DFT results

C18H16CoN6O2S2 [P-1] / r2SCAN+rVV10 / hole density-of-states effective mass: 7.6 m_0 / effective DOS Nv (T = 300 K): 5.2e+20 per cm³ / splitting between the top valence band and the next same-spin band: 0.12 eV / depth of the opposite-spin valence-band top below the VBM: 0.43 eV
beryllium (Be) [P63/mmc], (0001) surface plane, Be termination above Be / r²SCAN / work function: 5.39 eV; vs expt.: work function 5.1 eV (single crystal, (0001) face, photoelectric)
Ru2Ge3 [P-4c2] / optB86b-vdW / lattice parameter a: 5.749 Å / lattice parameter c: 9.303 Å; vs expt.: a = 5.67, c = 9.184 Å (diffraction)
MAX-phase V2GaC / linear response in r2SCAN / λ: 0.32